DFT results

* tetragonal Nb-Fe compound NbFe2 in I4/mmm, no. 139: PBEsol average DOS within approximately ±0.2 eV of the Fermi level 0.641 states/eV per atom, mean carrier speed at the Fermi energy 4.229 10⁵ m/s, spin polarisation near the Fermi level -2.17 %, arithmetic mean of the Voigt and Reuss shear moduli 72.19 GPa, E_VRH 194.1 GPa, largest atomic spin magnetic moment 2.017 μ_B
* rhombohedral Rh-Pd compound Rh2Pd3 in R-3m, no. 166, under 4 GPa pressure: SG4 average DOS within approximately ±0.2 eV of the Fermi level 1.678 states/eV per atom
* hexagonal Pt-Ni compound PtNi7 in P-6m2, no. 187, +2.4% (0001) biaxial strain: PBEsol average DOS within approximately ±0.2 eV of the Fermi level 1.979 states/eV per atom, spin polarisation near the Fermi level -80.33 %, largest atomic spin magnetic moment 0.716 μ_B, half-trace of the in-plane stress tensor (compression negative) 8.513 GPa
* tetragonal Hf-Pt-Ni compound HfPt2Ni in I4/mmm, no. 139: PBEsol average DOS within approximately ±0.2 eV of the Fermi level 0.545 states/eV per atom, mean carrier speed at the Fermi energy 3.575 10⁵ m/s, direction-averaged Drude plasma frequency 4.094 eV, bare in-plane plasma frequency ω_p,ab 4.002 eV, Drude plasma frequency for light polarized along c 4.272 eV, directionally averaged resistivity–mean free path product 14.84 10⁻¹⁶ Ω m²
* cubic ZrHf3CN3 in Pm-3m, no. 221, (110) in-plane biaxial strain of +1.6%, no out-of-plane cell relaxation: r2SCAN average DOS within approximately ±0.2 eV of the Fermi level 0.278 states/eV per atom, strain-induced change in total energy 12.11 meV/atom, half-trace of the in-plane stress tensor (compression negative) 9.757 GPa
* rhombohedral WCo3Si4 (tungsten cobalt silicide) in R3, no. 146: PBEsol average DOS within approximately ±0.2 eV of the Fermi level 0.743 states/eV per atom
* rhombohedral Hf5C2Ge2Sn in R3m, no. 160: r2SCAN average DOS within approximately ±0.2 eV of the Fermi level 0.443 states/eV per atom
* tetragonal Zr-Ti-Ag compound ZrTiAg in P4/nmm, no. 129: vdW-DF2 average DOS within approximately ±0.2 eV of the Fermi level 0.779 states/eV per atom
* trigonal ScHf2N3 (scandium hafnium nitride) in P-3m1, no. 164, (10-10) slab, 8.2 Å slab: r2SCAN+SOC average DOS within approximately ±0.2 eV of the Fermi level 0.346 states/eV per atom
* Fe2ZrSn2 in I4/mmm: AM05 average DOS within approximately ±0.2 eV of the Fermi level 0.858 states/eV per atom, spin polarisation near the Fermi level -50.63 %, largest atomic spin magnetic moment 2.457 μ_B
* Y2Co5Sb2 in P4/mmm: HSEsol average DOS within approximately ±0.2 eV of the Fermi level 0.281 states/eV per atom, spin polarisation near the Fermi level 13.13 %, largest atomic spin magnetic moment 2.153 μ_B
* tetragonal Au-Cu-In compound Au4CuIn4 in I-42m, no. 121: v2-sregTM average DOS within approximately ±0.2 eV of the Fermi level 0.321 states/eV per atom
* rhombohedral Ba-Pt-Ni compound Ba2PtNi3 in R-3m, no. 166, +2% [0001] uniaxial strain: PBEsol average DOS within approximately ±0.2 eV of the Fermi level 0.520 states/eV per atom, strain-induced change in total energy 2.020 meV/atom, σ (uniaxial, tension positive) 1.702 GPa
* Ti3Nb2Mo2 in C2/m: r2SCAN average DOS within approximately ±0.2 eV of the Fermi level 1.148 states/eV per atom
* PdIn2SnBi in P3m1, on the lattice of CuIn2SnBi: r2SCAN average DOS within approximately ±0.2 eV of the Fermi level 0.422 states/eV per atom
* tetragonal HfCu2Si2 (hafnium copper silicide) in I4/mmm, no. 139: revTPSS average DOS within approximately ±0.2 eV of the Fermi level 0.263 states/eV per atom
* Ti4CrPt3 in P4/mmm: r2SCAN average DOS within approximately ±0.2 eV of the Fermi level 0.976 states/eV per atom
* NbZn in P4/mmm: LDA (VWN) average DOS within approximately ±0.2 eV of the Fermi level 0.491 states/eV per atom, mean carrier speed at the Fermi energy 5.894 10⁵ m/s
* triclinic ordered In0.5Al0.5 in P-1, no. 2, lattice parameters set to InSn values: PBEsol average DOS within approximately ±0.2 eV of the Fermi level 0.479 states/eV per atom, mean carrier speed at the Fermi energy 12.97 10⁵ m/s, direction-averaged Drude plasma frequency 10.01 eV, directionally averaged resistivity–mean free path product 7.321 10⁻¹⁶ Ω m²
* rhombohedral TiCrSiN in R3m, no. 160, (11-20) slab, 5.8 Å slab: HSE06 average DOS within approximately ±0.2 eV of the Fermi level 0.311 states/eV per atom, spin polarisation near the Fermi level -20.74 %, largest atomic spin magnetic moment 2.947 μ_B
* tetragonal PdLaGe2Si in I4mm, no. 107: HLE17 average DOS within approximately ±0.2 eV of the Fermi level 0.360 states/eV per atom
* NiAs-type aluminium arsenide in P63/mmc, no. 194, uniaxial strain ∥ [0001]: +2%, transverse dimensions constant: WC average DOS within approximately ±0.2 eV of the Fermi level 0.225 states/eV per atom, mean carrier speed at the Fermi energy 6.276 10⁵ m/s
* LaY2B6 in R-3m, +3% biaxial strain in the (0001) plane: LDA average DOS within approximately ±0.2 eV of the Fermi level 0.405 states/eV per atom
* rhombohedral Zr3N2 (zirconium nitride) in R-3m, no. 166, +1.2% [1-100] uniaxial strain: PBEsol average DOS within approximately ±0.2 eV of the Fermi level 0.544 states/eV per atom, strain-induced change in total energy 1.482 meV/atom, σ (uniaxial, tension positive) 3.215 GPa
* Sc2As in P4/nmm: mBEEF average DOS within approximately ±0.2 eV of the Fermi level 0.748 states/eV per atom
* L21 AlCo2Ta, -0.75% [110] uniaxial strain: PBEsol average DOS within approximately ±0.2 eV of the Fermi level 0.445 states/eV per atom, mean carrier speed at the Fermi energy 2.889 10⁵ m/s, spin polarisation near the Fermi level 15.48 %, largest atomic spin magnetic moment 0.990 μ_B, strain-induced change in total energy 0.689 meV/atom, σ (uniaxial, tension positive) -2.177 GPa [observed: unstrained AlCo2Ta (Fm-3m): ordered moment 0.75 μB (for Co)]
* U3Si in I4/mcm, +2.4% biaxial strain in the (100) plane: PBEsol average DOS within approximately ±0.2 eV of the Fermi level 2.270 states/eV per atom, strain-induced change in total energy 20.98 meV/atom, half-trace of the in-plane stress tensor (compression negative) 7.141 GPa
* tetragonal Mn-Ru-Al compound MnRu2Al3 in P4/mmm, no. 123, lattice parameters set to MnFe2Al3 values: r2SCAN (remark: doubtful: a control may not isolate what it is meant to, or may not be quite as described) average DOS within approximately ±0.2 eV of the Fermi level 0.439 states/eV per atom, spin polarisation near the Fermi level -20.91 %, largest atomic spin magnetic moment 2.931 μ_B, orbital magnetic moment μ_L of the most magnetic species 0.024 μ_B
* rhombohedral Ti2In2N (titanium indium nitride) in R-3m, no. 166: AM05 average DOS within approximately ±0.2 eV of the Fermi level 0.540 states/eV per atom
* monoclinic Zn2Sn2AsBiSb2 in C2, no. 5: r2SCAN average DOS within approximately ±0.2 eV of the Fermi level 0.015 states/eV per atom
* monoclinic Ce-Ru-Sn compound CeRuSn in C2/m, no. 12, (001) slab, 4.8 Å slab: r2SCAN+SOC (remark: doubtful: the average over energy may be far from the value at the Fermi level itself, and can even change the other way) average DOS within approximately ±0.2 eV of the Fermi level 0.949 states/eV per atom
* rhombohedral AuGa4Sb (gold gallium antimonide) in R-3m, no. 166, lattice parameters set to AuSn4Sb values: optB86b-vdW average DOS within approximately ±0.2 eV of the Fermi level 0.487 states/eV per atom